Computed values

NaZnAsO$_4$·2H$_2$O (P-1, triclinic)
functional: r²SCAN shifted to the HSE06 gap
refractive index at 589 nm for light polarized at 39° to b: 1.61
589 nm refractive index along an indicatrix axis inclined at 51° to a: 1.62
589 nm refractive index along an indicatrix axis inclined at 46° to a: 1.65

Rb2GeF6 (Fm-3m), on the lattice of Cs2GeF6
functional: DFT (LDA)
m$_e$*: 0.60 m_0

chromium fluoride (CrF$_5$) (Pbcm, orthorhombic)
functional: r²SCAN+U+rVV10
T$_N$: 6.0 K
mean-field ordering temperature: 16 K
Weiss temperature: -11 K
spin-wave bandwidth: 9.4 meV
maximum magnon velocity: 2.5 km/s
minimum magnon velocity v$_{min}$: 1.1 km/s

La3AuN (Ima2)
functional: r²SCAN+rVV10
electric field gradient V$_{zz}$ at N: -0.71 ×10²¹ V/m²
N quadrupolar asymmetry parameter η$_Q$: 0.98
N quadrupolar coupling constant C$_Q$ (absolute value): 0.352 MHz
highest-frequency N NQR line: 0.350 MHz

HfNbCoSi2 (C2/m)
functional: DFT-r2SCAN
plasma energy: 2.11 eV
rms electron group velocity at E$_F$: 2.31 ×10⁵ m/s
ρλ: 27.9 ×10⁻¹⁶ Ω m²
minimum unscreened plasma frequency: 2.01 eV
largest principal value of ω$_p$: 2.25 eV
ρλ product along the best axis: 24.8 ×10⁻¹⁶ Ω m²

K2Mg(NH2)4 (P21/c), holes
functional: r²SCAN + SOC
remark: The holes are so heavy that they may hop rather than move in bands, which the calculation assumes
S at carrier concentration 1e+18 cm⁻³ and T = 300 K: 777 μV/K
S at carrier concentration 1e+19 cm⁻³ and T = 300 K: 578 μV/K
S at carrier concentration 1e+20 cm⁻³ and T = 300 K: 380 μV/K
S at carrier concentration 1e+21 cm⁻³ and T = 300 K: 179 μV/K

calcium scandium iodide (CaSc$_2$I$_6$) (P-1, triclinic)
functional: r²SCAN+rVV10
hull distance: 12 meV/atom
cohesive energy (E$_{coh}$): 3.63 eV/atom
density ρ: 4.60 g/cm^3
spin-orbit-corrected formation energy per atom: -1.458 eV/atom

Fe-Pt compound Fe$_4$Pt (I4/m, tetragonal)
functional: DFT-r2SCAN
electric field gradient V$_{zz}$ at Fe: 2.41 ×10²¹ V/m²

Nb-Ga compound Nb$_3$Ga$_2$ (P4/mbm, tetragonal), (100) face, terminated by half a layer of Nb over Ga
functional: DFT-r2SCAN
tensile surface stress τ averaged over in-plane directions: 1.4 N/m

Ti-W compound Ti$_3$W (Cmcm, orthorhombic), neutral v$_{\mathrm{Ti}}$ (14-fold site), supercell size: 32 atoms, chemical potential limit: W-rich
functional: PET-OMAD-S (machine-learned potential)
defect formation enthalpy ΔH$_f$: 1.81 eV

cadmium zinc selenide (CdZn$_2$Se$_3$) (Imm2, orthorhombic)
functional: DFT-HSE06
calculated direct band gap: 1.979 eV

Bi-II
functional: r²SCAN+rVV10
percentage of total facet area from the dominant form in the equilibrium morphology: 22 %
surface energy weighted by Wulff facet area fractions: 0.43 J/m²
energy of formation of a 5 nm nanocrystal: 0.181 eV/atom
experiment: Bi (phase not stated): mean surface energy = 0.5 J/m² (513 K)

perovskite KMgF$_3$, r2SCAN-optimized structure
functional: AFQMC, under hydrostatic pressure
remark: in a supercell of 10 atoms, carried to the infinite crystal by the RPA
bulk modulus B$_0$: 79 GPa
experiment: bulk modulus = 71.2 GPa (cubic perovskite, high-pressure synchrotron powder x-ray diffraction)

Mn2Co6C (Fm-3m)
functional: DFT-r2SCAN
magnetization: 1.72 T
spin polarization at the Fermi level: -42 %

mercury cadmium sulfide (Hg$_3$Cd$_2$S$_5$) (R3m, rhombohedral)
functional: DFT-HSE06
calculated energy gap: 0.85 eV

CrNi2Ir (I-4m2), (112) surface, ending in CrNi2Ir over CrNi2Ir
functional: DFT-r2SCAN
work function: 4.91 eV